Computed values

crystal  symmetry  case  functional  remark  result  lab value
monoclinic BiIn₃S₆  P2₁/m  -  r2SCAN+rVV10  -  B_0 40 GPa  -
monoclinic Ho₂ScIn₃Te₆  C2/m  -  r2SCAN+rVV10  -  formation energy from the elements -1.08 eV atom⁻¹  -
GdCdGa  P-62m  -  DFT-r2SCAN  -  shear modulus 50.7 GPa; Young's modulus of elasticity 123 GPa; Poisson's ratio σ 0.22; ρ_calc 8.36 g/cm3; bulk modulus −V(∂P/∂V) 72.1 GPa; universal anisotropy factor A_U 0.20  -
monoclinic Zr₄Sc₂C₃  C2/m  -  DFT-PBEsol  -  lowest ω_opt(Γ) (< 0 if imaginary) 152.2 cm⁻¹  -
monoclinic Na₃RhF₆  P2₁/c  -  DFT-HSE06  -  calculated minimum direct band gap 4.68 eV; bandgap calculated with spin–orbit coupling (SOC) 4.61 eV  -
monoclinic C₂H₂BNF₄  P2₁  -  r2SCAN+rVV10  -  size of the N NMR quadrupolar coupling C_Q 1.60 MHz; N NQR frequency ν_NQR (highest line) 1.49 MHz  -
MgTi  P4/nmm  -  DFT-r2SCAN  -  CIELAB lightness 85; redness (a*) -2; CIE b* 1; C*_ab 2  -
orthorhombic sodium metagallate  Pna2₁  silicon substitutional on gallium  DD-RSH-CAM  -  trap level E_t − E_v (+/0) 6.82 eV; trap depth E_c − E_t (+/0) 0.13 eV  -
Fe(SeO3)F  P21/c  (100) surface, ending in O over Se  r2SCAN+U  -  on-site magnetic moment μ of the outermost Fe atoms 3.85 μB  -
orthorhombic Rh₈SnGe₂  Immm  -  DFT-r2SCAN  -  unscreened plasma frequency 3.46 eV; RMS Fermi velocity 2.78 ×10⁵ m/s; resistivity–mean free path product (ρλ) 12.2 ×10⁻¹⁶ Ω m²; minimum plasma energy ħω_p 3.29 eV; maximum Drude plasma frequency 3.61 eV; resistivity–mean free path product along the best axis 11.2 ×10⁻¹⁶ Ω m²  -
BiFePtO6  P-31c  at 300 K  r2SCAN+U  -  lattice thermal conductivity along the a axis 13 W m⁻¹ K⁻¹; lattice thermal conductivity along [010] 13 W m⁻¹ K⁻¹; LTC along the c-axis 12 W m⁻¹ K⁻¹  -
Cd2Zn2SSe3  P3m1  -  Stillinger-Weber (force field)  -  shear modulus (VRH average) 33.60 GPa; Young's modulus (Voigt–Reuss–Hill average) 85.78 GPa; single-crystal elastic constant C11 115.7 GPa; single-crystal elastic constant C12 42.87 GPa; single-crystal elastic constant C13 37.01 GPa; single-crystal elastic constant C33 110.8 GPa  -
monoclinic ytterbium oxide hydroxide  -  -  DFT-r2SCAN  -  E_hull 0.0 meV atom⁻¹; atomisation energy per atom 5.10 eV atom⁻¹; ρ_calc 8.17 g/cm3; formation energy E_f calculated with spin–orbit coupling (SOC) -2.622 eV atom⁻¹  -
tetragonal Fe₆Cu₃PdNi₂  P4/mmm  -  DFT-HSE06  -  magnetic moment 1.65 μB per atom  -
rhombohedral Sb₂SeS₂  R3̄m  -  AMSET without the carriers' screening of phonons (r2SCAN's bands fitted to HSE06's, with spin-orbit coupling)  -  μ_n at 300 K from AMSET 169 cm²/(V s); (S²σ)_max (n-type, T = 300 K, AMSET) 4.1 μW/(cm K²); Seebeck coefficient calculated with AMSET at 300 K and an electron concentration of 10¹⁹ cm⁻³ -143 uV/K; peak n-type ZT at 300 K with an assumed lattice thermal conductivity 0.11; AMSET electron mobility along the second-best axis at 300 K 240 cm²/(V s); Fröhlich scattering rate for electrons in the pristine material at 300 K 45.5 per ps  -
Y3CuSiS7  P63  at 600 K  DFT-r2SCAN  -  100 × F_cubic/F_harmonic at classical thermal displacements 23; percentage share of four-phonon interactions in the scattering of heat-conducting phonons 10; percentage of lattice thermal conductivity from wave-like tunnelling 24  -
PbZn4Se2Te3  I-4m2  -  PET-OMat-S (machine-learned potential)  -  lowest ω_opt(Γ) (< 0 if imaginary) 10.88 cm⁻¹  -
TeO2  Pmc21  -  r2SCAN+rVV10  -  atomic volume 15.1 Å³/atom  TeO2 (P41212): volume 14.66 Å³/atom (diffraction)
I4/mcm Zr2Ni(110) on Im-3m W(110), fit 2  -  -  r2SCAN+rVV10  -  interface separation energy 4.68 J m⁻²; minimum distance across the interface d_min 2.78 angstrom; ΔΦ (Zr₂Ni relative to W) -1.51 eV  -
orthorhombic Ba₂VN₃  Cmce  -  DFT-r2SCAN  -  nearest-neighbour V–N distance 1.76 angstrom; nearest-neighbour Ba–N distance 2.80 angstrom  -
trirutile cobalt(II) antimonate  -  -  r2SCAN, corrected for spin-orbit coupling  -  formation energy from the elements -1.51 eV atom⁻¹  -
orthorhombic BaNi₅Sn₂  Immm  -  DFT-r2SCAN  -  unscreened plasma frequency 3.20 eV; RMS Fermi velocity 2.71 ×10⁵ m/s; resistivity–mean free path product (ρλ) 14.9 ×10⁻¹⁶ Ω m²; minimum plasma energy ħω_p 2.93 eV; maximum Drude plasma frequency 3.41 eV; resistivity–mean free path product along the best axis 12.7 ×10⁻¹⁶ Ω m²  -
tetragonal MgFeRh₄Al₂  P4/mmm  -  MACE-MPA-0 (machine-learned potential)  without LO-TO splitting  maximum zone-center phonon frequency (no LO-TO splitting) 338 cm⁻¹  -
hexagonal ScTiB₄  P6/mmm  -  DFT-r2SCAN  -  principal component of the electric field gradient at the scandium site 1.42 ×10²¹ V/m²; EFG asymmetry parameter η at the Sc site 0.00; size of the Sc NMR quadrupolar coupling C_Q 7.54 MHz; Sc NQR frequency ν_NQR (highest line) 1.62 MHz; principal component of the electric field gradient at the titanium site 1.44 ×10²¹ V/m²; EFG asymmetry parameter η at the Ti site 0.00  -
orthorhombic iodyl disulfate  Pna2₁  -  r2SCAN+rVV10  -  average electron effective mass 2.70 m_e  -
rhombohedral ScRh₄Sn₂  R3̄m  -  DFT-r2SCAN  -  CIELAB lightness 74; redness (a*) 4; CIE b* 3; C*_ab 5  -
monoclinic silicon(IV) sulfide  C2/m  -  mBEEF  -  calculated E_g 1.50 eV  -
cubic Ca₆HfO₈  Fm3̄m  hydrogen interstitial  r2SCAN with HSE06 band edges  -  trap level E_t − E_v (+/−) 4.14 eV; trap depth E_c − E_t (+/−) 1.70 eV  -
trigonal potassium aluminum double tungstate  P3̄m1  -  DFT-r2SCAN  -  conduction-band density-of-states effective mass 16 m_e; CB effective density of states at 300 K 1.6e+21 cm⁻³; spacing of the two lowest CBs 0.00 eV; hole effective mass m_h* 2.9 m_e; m_h* (DOS) 8.9 m_e; N_v at 300 K 6.6e+20 cm⁻³  -
Na2CeNpN4  P2/m  -  DFT-r2SCAN  -  hole effective mass at 13 degrees from the crystallographic c direction 1.6 m_e; m_h* along b 4.0 m_e; hole effective mass at 13° from the normal to the bc plane 18 m_e  -
trigonal ordered Rb₀.₅K₀.₅TlTe  P3̄m1  -  r2SCAN+rVV10  -  principal component of the electric field gradient at the rubidium site 3.86 ×10²¹ V/m²; EFG asymmetry parameter η at the Rb site 0.00; size of the Rb NMR quadrupolar coupling C_Q 12.4 MHz; Rb NQR frequency ν_NQR (highest line) 6.22 MHz; principal component of the electric field gradient at the potassium site 1.75 ×10²¹ V/m²; EFG asymmetry parameter η at the K site 0.00  -
half-Heusler ThNiSn  -  -  r2SCAN with spin–orbit coupling  The undoped crystal's own electrons and holes change the coefficient by 10 μV/K or more up to 10¹⁹ per cm³ at 300 K, up to 10²⁰ at 600 K and up to 10²⁰ at 900 K, and the second set's often at heavier doping and lower temperature too. Those values, of which some even have their sign reversed, hang on the gap, and on giving electrons and holes the same relaxation time. HSE06 gives these bands a gap of 0.20 eV  intrinsic carrier concentration at 300 K 1.6e+18 cm⁻³; intrinsic carrier concentration at 600 K 2.4e+19 cm⁻³; intrinsic carrier concentration at 900 K 8.8e+19 cm⁻³  -